* C<sub>2</sub>H<sub>10</sub>F<sub>10</sub>N<sub>2</sub>Np<sub>2</sub> in C2/c: r2SCAN+rVV10 shear modulus 24.1 GPa, Young's modulus 63.7 GPa, Poisson ratio 0.32, density 5.00 g/cm³, hydrostatic bulk modulus 53.2 GPa, universal anisotropy index 1.7
* GaAlN2 in P3m1: r²SCAN shear modulus 122 GPa, Young's modulus 306 GPa, Poisson ratio 0.25, density 4.75 g/cm³, hydrostatic bulk modulus 204 GPa, universal anisotropy index 0.10
* InAgSiSe<sub>4</sub> in I-4: r2SCAN+rVV10 shear modulus 19 GPa, Young's modulus 49 GPa
* CaPtAl4 in Cmcm: r²SCAN shear modulus 52.3 GPa, Young's modulus 130 GPa, Poisson ratio 0.24, density 5.08 g/cm³, hydrostatic bulk modulus 84.0 GPa, universal anisotropy index 0.46
* barium palladium silicide (BaPd<sub>3</sub>Si) in Imma: r²SCAN shear modulus 27.0 GPa, Young's modulus 74.0 GPa, Poisson ratio 0.37, density 7.68 g/cm³, hydrostatic bulk modulus 94.3 GPa, universal anisotropy index 1.0
* intermetallic RhAgZn<sub>6</sub> in Pmm2: r²SCAN shear modulus 44.5 GPa, Young's modulus 119 GPa, Poisson ratio 0.34, density 8.88 g/cm³, hydrostatic bulk modulus 123 GPa, universal anisotropy index 0.60
* intermetallic La<sub>3</sub>RhGa in C2/m: r²SCAN shear modulus 14.9 GPa, Young's modulus 40.3 GPa, Poisson ratio 0.35, density 6.91 g/cm³, hydrostatic bulk modulus 44.5 GPa, universal anisotropy index 1.8
* intermetallic Sc<sub>5</sub>CoRh<sub>4</sub> in P4/mmm: r²SCAN shear modulus 66.4 GPa, Young's modulus 172 GPa, Poisson ratio 0.29, density 7.07 g/cm³, hydrostatic bulk modulus 139 GPa, universal anisotropy index 0.10
* monoclinic SnCsCl<sub>3</sub> in P2<sub>1</sub>/c: r2SCAN+rVV10 shear modulus 5.4 GPa, Young's modulus 14.2 GPa, Poisson ratio 0.31, density 3.59 g/cm³, hydrostatic bulk modulus 12.3 GPa, universal anisotropy index 0.63; vs expt.: density 3.46 g/cm³ (monoclinic, single crystal, X-ray density)
* MnPdAs in Pnma: r²SCAN shear modulus 25 GPa, Young's modulus 69 GPa
* Cr4AlGeC2 in P-6m2: r²SCAN shear modulus 112 GPa, Young's modulus 275 GPa, Poisson ratio 0.22, density 6.06 g/cm³, hydrostatic bulk modulus 164 GPa, universal anisotropy index 0.01
* manganese iron phosphide (MnFe<sub>2</sub>P<sub>3</sub>) in Pnma: r²SCAN shear modulus 134 GPa, Young's modulus 312 GPa
* V4Fe3Ru in P4/mmm: r²SCAN shear modulus 84.7 GPa, Young's modulus 216 GPa, Poisson ratio 0.27, density 7.75 g/cm³, hydrostatic bulk modulus 158 GPa, universal anisotropy index 0.08
* MgIn2F4 in C2/c: r²SCAN shear modulus 10.9 GPa, Young's modulus 28.2 GPa, Poisson ratio 0.30, density 4.71 g/cm³, hydrostatic bulk modulus 21.5 GPa, universal anisotropy index 16
* barium magnesium nitride (BaMg<sub>2</sub>N<sub>2</sub>) in P-3m1: r2SCAN+rVV10 shear modulus 64 GPa, Young's modulus 157 GPa
* MgCN2 in I-42d: r²SCAN shear modulus 138 GPa, Young's modulus 351 GPa
* BaLa2Nb2WO12 in C2/c: r²SCAN shear modulus 27 GPa, Young's modulus 73 GPa
* intermetallic Ti<sub>6</sub>AuIn in Pm-3: r²SCAN shear modulus 72 GPa, Young's modulus 181 GPa
* Li2(N2H4)(BH4)2 in P212121: r2SCAN+rVV10 shear modulus 9.6 GPa, Young's modulus 24.0 GPa, Poisson ratio 0.25, density 0.88 g/cm³, hydrostatic bulk modulus 15.2 GPa, universal anisotropy index 0.69
* ZrCo2Si2 in I4/mmm: r²SCAN shear modulus 125 GPa, Young's modulus 310 GPa
* barium platinum zinc silicide (Ba<sub>2</sub>Pt<sub>6</sub>ZnSi) in R-3m: r²SCAN shear modulus 29.0 GPa, Young's modulus 80.0 GPa, Poisson ratio 0.38, density 11.9 g/cm³, hydrostatic bulk modulus 109 GPa, universal anisotropy index 0.93
* copper iron sulfide (CuFeS<sub>2</sub>) in I-42d: r²SCAN shear modulus 26.9 GPa, Young's modulus 72.9 GPa, Poisson ratio 0.35, density 4.23 g/cm³, hydrostatic bulk modulus 83.5 GPa, universal anisotropy index 0.52; vs expt.: shear modulus 26.94 GPa (tetragonal chalcopyrite, ceramic, 300 K, derived from ultrasonic sound velocities), Young's modulus 69.9 GPa (tetragonal chalcopyrite, ceramic, 300 K, derived from ultrasonic sound velocities), density 4.2 g/cm³ (tetragonal, 298 K), bulk modulus 77 GPa (chalcopyrite, tetragonal, 300 K, high-pressure powder neutron diffraction)
* intermetallic CaAu<sub>5</sub> in F-43m: r²SCAN shear modulus 29.2 GPa, Young's modulus 80.8 GPa, Poisson ratio 0.38, density 14.4 g/cm³, hydrostatic bulk modulus 114 GPa, universal anisotropy index 0.37
* TaMnCo4 in F-43m: r²SCAN shear modulus 82 GPa, Young's modulus 216 GPa